According to r2SCAN shifted to the HSE06 gap, AlF$_3$ (Cmmm, No. 65) has a refractive index at 589 nm (along a) of 1.33, a refractive index at 589 nm (along b) of 1.34 and a refractive index at 589 nm (along c) of 1.33. Measurements on AlF3 (D0_14 type, R32) find a refractive index of 1.377 (at 589 nm, along c). Measurements on AlF3 (R-3c) find a refractive index of 1.3765 (in the basal plane, ordinary index at 589.3 nm).
At the PBEsol+DMFT level, TiMnSb (P4/nmm, No. 129) shows a largest lasting moment of a d shell in the paramagnet of 0.304 μB, a largest instantaneous moment of a d shell of 1.965 μB and a mass enhancement of the quasiparticles of 1.366.
At the r2SCAN+rVV10 level, C15H15NO2 (P-1) shows a shear modulus of 6.0 GPa, a Young's modulus of 15.6 GPa, a Poisson ratio of 0.31, a density of 1.42 g/cm³, a hydrostatic bulk modulus of 12.5 GPa and a universal anisotropy index of 4.7.
At the DFT-LDA level, VTi$_2$SiC$_4$ (P3m1, No. 156) (on the lattice of WTi2SiC4) shows a density of states within about 0.2 eV of the Fermi level of 0.471 states/eV per atom.
At the r2SCAN meta-GGA level, Co$_4$AlN$_5$ (I-4, No. 82) shows a computed band gap of 0.00 eV.
According to r2SCAN meta-GGA, WMoSn (I4/mmm, No. 139) (-1% biaxial strain in the (001) plane) has a lowest optical phonon at the zone centre (negative if imaginary) of 67.16 cm⁻¹.
According to r2SCAN+rVV10, SrBi$_2$Te$_4$ (R-3m, No. 166) (at 300 K) has a median speed (heat carriers along the best direction) of 0.98 km/s and a median lifetime (heat carriers along the best direction) of 20 ps.
At the HSE06+BSE level, SrLa2PbO6 (R-3) (remark: doubtful) shows a binding energy of the lowest direct exciton of 1.006 eV, an energy of the lowest bright exciton of 3.908 eV and a refractive index at 589 nm with excitons of 2.095.
At the r2SCAN+U level, In$_2$Nb$_6$VCl$_{18}$ (R-3, No. 148) shows a mean Bader basin volume (In) of 29.8 Å³, a mean Bader basin volume (Nb) of 13.8 Å³, a mean Bader basin volume (V) of 12.2 Å³ and a mean Bader basin volume (Cl) of 25.7 Å³.
At the HSE12s level, AuNO$_3$ (R-3c, No. 167) shows a computed smallest direct gap of 1.860 eV.
At the r2SCAN meta-GGA level, the (0001) surface of TiW2AlC2 (P63/mmc) (ending in W over C) shows a work function of 5.02 eV.
According to DFT (PBEsol), GaAlPSb (Pmc2$_1$, No. 26) (on the lattice of GaAlAsSb) has a lowest optical phonon at the zone centre (negative if imaginary) of 55.19 cm⁻¹.
According to r2SCAN with HSE06 band edges, N incorporated on the O sublattice in CaAs$_2$O$_6$ (P-31m, No. 162) (in the growth that favours it most) has a formation energy with Fermi level at valence band top (charge +1) of 2.63 eV, a formation energy with Fermi level at valence band top (charge 0) of 3.80 eV and a formation energy with Fermi level at valence band top (charge -1) of 6.94 eV.
According to r2SCAN + SOC, CoNiIrGa (F-43m, No. 216) has an orbital moments (spins along a, Co) of 0.025 μB, an orbital moments (spins along a, Ni) of 0.050 μB, an orbital moments (spins along a, Ir) of 0.022 μB and an orbital moments (spins along a, Ga) of 0.003 μB.
According to r2SCAN with HSE06 band edges, a vacant S site in Cu$_2$Al$_2$TeS$_3$ (C2, No. 5) (site 4c at 0.25 0.28 0.74) (remark: further charges may be stable) has an emission width at 300 K (hole capture at charge -1) of 0.27 eV.
According to r2SCAN+U, HfV2O6 (C2/m) (at 600 K) has a lattice thermal conductivity of 3.7 W/(m K), an isotopically pure lattice thermal conductivity of 3.7 W/(m K), a lattice thermal conductivity in 100 nm grains of 3.0 W/(m K), a lattice thermal diffusivity of 1.3 mm²/s, an isochoric heat capacity of 2.77 MJ/(m³ K) and a heat capacity weighted anharmonic linewidth percent of frequency of 5.0.
According to r2SCAN meta-GGA, MgNi$_9$Sb$_2$ (P4/mmm, No. 123) has a states at the Fermi level of 0.47 per eV per atom.
According to r2SCAN meta-GGA, Sc3Zr2Ag (P4/mmm) has an elastic constant (C11) of 128 GPa, an elastic constant (C12) of 37.2 GPa, an elastic constant (C13) of 60.1 GPa, an elastic constant (C33) of 101 GPa, an elastic constant (C44) of 47.7 GPa and an elastic constant (C66) of 20.2 GPa.
According to HSE06 hybrid DFT, Fr$_2$PbCl$_6$ (Fm-3m, No. 225) has a computed band gap of 2.52 eV.
According to r2SCAN meta-GGA, Co$_6$RhPt (P-6m2, No. 187) has a computed band gap of 0.00 eV.
According to r2SCAN meta-GGA, Fr$_2$NaHgF$_6$ (Fm-3m, No. 225) has a nearest neighbours (Hg–F) of 2.20 Å, a nearest neighbours (Na–F) of 2.34 Å and a nearest neighbours (Fr–F) of 3.21 Å.
According to r2SCAN meta-GGA, alpha-CaH$_2$ has a bulk modulus of 49 GPa.
According to r2SCAN meta-GGA, RbRhF$_5$ (Imma, No. 74) has a volume of 17.2 Å³/atom.
At the DFT-LDA level, a sheet of Tl2O (R-3m) (4 layers) shows a mean electron effective mass of 0.13 m_e.
At the r2SCAN+rVV10 level, a (110)-oriented surface of Cu$_2$GaAlTe$_4$ (I-4, No. 82) (CuAlTe$_2$ termination above CuGaTe$_2$, from the bulk band edges) shows a surface ionization energy of 4.91 eV.
At the r2SCAN+rVV10 level, a Fe(111) (Im-3m)/Fe$_3$Si(111) (Fm-3m) junction, fit 2 shows a work of separation of 6.48 J/m², a shortest distance across of 2.42 Å and a contact potential of -0.00531 eV.
At the r2SCAN meta-GGA level, YPt2Zn3 (Immm) shows a states at Fermi level with spin-orbit coupling of 0.35 per eV per atom and a cohesive energy with spin-orbit coupling of 3.81 eV/atom.
According to r2SCAN+rVV10, Y4PSe2 (R-3m) has a shear modulus of 46.3 GPa, a Young's modulus of 115 GPa, a Poisson ratio of 0.24, a density of 5.11 g/cm³, a hydrostatic bulk modulus of 74.3 GPa and a universal anisotropy index of 0.73.
According to DFT (PBEsol), TaPd$_3$ (Pmmn, No. 59) has a volume of 15.0 Å³/atom. In experiments on TaPd3 (I4/mmm), the volume is 15.01 Å³/atom (diffraction).
At the r2SCAN meta-GGA level, MgGaAlS$_4$ (Imma, No. 74) shows a hole mass (along a) of 0.30 m_e, a hole mass (along c) of 1.3 m_e and a hole mass (along b) of 11 m_e.
At the r2SCAN meta-GGA level, 4H-ZnS shows a band edge's slope at 300 K (conduction edge at a fixed lattice) of -0.26 meV/K, a band edge's zero point shift (conduction edge at a fixed lattice) of -51 meV and a band edge's shift at 300 K (conduction edge at a fixed lattice) of -105 meV.
At the Boltzmann equation in PET-OMat, on a structure that the potential relaxed and DFT didn't level, HgFe$_2$O$_4$ (Fd-3m, No. 227) (temperature: 300) (remark: without scattering by spins) shows a lattice thermal conductivity along b at 300 K by the Boltzmann equation in a learned potential of 3.27 W/(m K) and a lattice thermal conductivity along c at 300 K by the Boltzmann equation in a learned potential of 3.27 W/(m K).